crystal & symmetry & case & measured & theory & remark & result \\
\hline
InMg$_2$CuS$_4$ & I$\bar{4}$2m & - & - & r²SCAN & - & mean phonon frequency (Cu) 103 cm-1; mean phonon frequency (Mg) 262 cm-1; mean phonon frequency (In) 125 cm-1; mean phonon frequency (S) 252 cm-1 \\
SnCa$_2$As$_2$ & P4/mbm & - & - & r2SCAN+rVV10 & - & colour CIELAB (L*) 69; colour CIELAB (a*) 2; colour CIELAB (b*) -7; colour CIELAB (C*) 7 \\
BeHgCsF$_6$ & C2 & - & - & r²SCAN & - & largest spin moment within a sphere 0.30 μB \\
Ca3SnF2 & Cmcm & electrons & - & r2SCAN+SOC & The undoped crystal's own electrons and holes change the coefficient by 10 μV/K or more up to 10¹⁸ per cm³ at 900 K, and the second set's often at heavier doping and lower temperature too. Those values hang on the gap, and on giving electrons and holes the same relaxation time. r2SCAN usually makes a gap too narrow. HSE06 gives these bands a gap of 1.39 eV & highest power factor over relaxation time (with a coefficient of at least 100 microvolt per K, 300 K) 15 ×10¹⁰ W/(m K² s) \\
CdMgYbP$_2$ & P3m1 & - & - & r²SCAN & - & energy above hull 0.0 meV/atom; cohesive energy 3.26 eV/atom; density 5.80 g/cm³; formation energy with spin-orbit coupling -0.931 eV/atom \\
Nb$_6$C$_3$N & R3 & - & - & LDA & - & density of states within about 0.4 eV of the Fermi level 0.449 states/eV per atom \\
Ca$_3$SeTe$_2$ & P$\bar{3}$m1 & - & - & r2SCAN+D4 & - & theoretical band gap 1.94 eV \\
Zn$_2$SiO$_4$ (zinc silicate) & Pbam & - & - & rigid-ion Morse (force field) & without LO-TO splitting & highest zone-center phonon 902 cm⁻¹ \\
Be$_2$RaAs$_2$ & I4/mmm & - & - & r²SCAN & - & hole mass (in the ab plane) 0.27 m_e; hole mass (along c) 0.99 m_e \\
HfMg$_6$O$_8$ & Fm$\bar{3}$m & - & - & r²SCAN & - & distance to the next valence band 0.00 eV \\
RhBiGeO$_6$ & P$\bar{3}$1c & (10$\bar{1}$0) surface plane, a half-occupied layer of Bi$_2$O$_4$ termination above RhGe & - & r²SCAN & - & moment within spheres of topmost atoms (Rh) 0.21 μB \\
Sr2CaSnTe2Se2 & P2/m & - & - & LDA & - & theoretical smallest direct gap 1.639 eV \\
Na$_2$CsPS$_4$ & I$\bar{4}$2m & - & - & r2SCAN+rVV10 & - & formation energy -1.10 eV per atom \\
RhTe$_6$Cl$_3$ & R$\bar{3}$c & - & - & r2SCAN+rVV10 & - & quadrupole coupling size (Cl) 18.4 MHz; highest NQR line (Cl) 9.20 MHz \\
Pd$_9$Ta$_2$Mg & I4/mmm & - & - & r²SCAN & - & theoretical band gap 0.00 eV \\
AlZn$_4$ & Cmmm & - & - & PBEsol & - & formation energy 0.12 eV per atom \\
Pb$_5$HgLi$_2$ & Cmcm & - & - & r²SCAN & - & volume 26.4 Å³ per atom \\
NaLiMnCO$_7$P & P2$_1$ & - & - & r2SCAN+U shifted to the HSE06 gap & - & refractive index at long wavelengths 1.68; electronic permittivity 2.82; refractive index at 589 nm 1.73; birefringence at long wavelengths 0.172; birefringence at 589 nm 0.216; Abbe number 11 \\
BaMgIn3 & I4mm & - & - & r²SCAN & - & nearest neighbours (Mg–In) 2.85 Å; nearest neighbours (Ba–In) 3.72 Å \\
4H-silicon carbide & - & Ga substitutional on Si paired with the O interstitial & - & HSE06 & - & binding energy (positive if they attract) (Fermi level at the valence band's top) 1.28 eV; binding energy (positive if they attract) (Fermi level at mid-gap) -0.25 eV; binding energy (positive if they attract) (Fermi level at the conduction band's bottom) -0.92 eV; binding energy (positive if they attract) (between neutral defects) 1.09 eV \\
zircon-type thulium vanadate & - & positive charge carriers (holes) & - & HSE06 & - & highest power factor over relaxation time (300 K) 13 ×10¹⁰ W/(m K² s); highest power factor over relaxation time (600 K) 37 ×10¹⁰ W/(m K² s); highest power factor over relaxation time (900 K) 55 ×10¹⁰ W/(m K² s) \\
BiSBr (bismuth sulfobromide) & P2$_1$/m & - & BiSBr (Pnma): highest zone-centre phonon = 287 cm⁻¹ (at room temperature, by Raman spectroscopy, on crystals) & LDA & without LO-TO splitting & highest zone-center phonon 259 cm⁻¹ \\
TaTi$_2$B$_6$ & P6/mmm & - & - & PBEsol & - & phonon-limited resistivity at 300 K 4.9 μΩ cm \\
Hf$_3$Ca$_2$O$_8$ & P$\bar{1}$ & - & - & HSE06 & - & theoretical least direct gap 5.61 eV; density 7.21 g/cm³ \\
Al$_6$Ga$_{12}$Cr & P$\bar{1}$ & - & - & r²SCAN & - & mean Bader charge (Cr) 0.14 e; mean Bader charge (Ga) -0.44 e; mean Bader charge (Al) 0.85 e \\
Mn$_5$PbBr$_{12}$ & C2/m & - & - & r2SCAN+U+rVV10 & - & nearest neighbours (Mn–Br) 2.70 Å; nearest neighbours (Pb–Br) 2.99 Å \\
CrTa$_3$ & P4/mmm & - & - & r²SCAN & - & plasma frequency 6.42 eV; rms Fermi velocity 5.03 ×10⁵ m/s; resistivity times mean free path 6.32 ×10⁻¹⁶ Ω m²; lowest plasma frequency 4.72 eV; highest plasma frequency 7.12 eV; resistivity times mean free path along best axis 5.09 ×10⁻¹⁶ Ω m² \\
CoAsS & P213 & holes & - & HSE06+SOC & - & Seebeck coefficient at 300 K (doping 1e+18 per cm³) 552 μV/K; Seebeck coefficient at 300 K (doping 1e+19 per cm³) 356 μV/K; Seebeck coefficient at 300 K (doping 1e+20 per cm³) 181 μV/K; Seebeck coefficient at 300 K (doping 1e+21 per cm³) 66 μV/K \\
IrNb$_2$Zr & F$\bar{4}$3m & - & - & r²SCAN & - & states at Fermi level with spin-orbit coupling 0.65 per eV per atom; cohesive energy with spin-orbit coupling 6.60 eV/atom \\
BiAuSr & F$\bar{4}$3m & (110) surface plane, 5.0 Å slab & - & PBEsol & - & mean distance to the nearest neighbour 2.916 Å; distance between the film's outermost nuclei 2.782 Å; shortest distance between two atoms 2.915 Å \\
HgAg$_4$ & Immm & - & - & LDA & doubtful: it includes the strain energy of another functional's geometry & formation energy 0.03 eV per atom \\
ordered NaBr$_{0.25}$Cl$_{0.75}$ & Amm2 & - & - & PBEsol & - & volume 32.1 Å³ per atom \\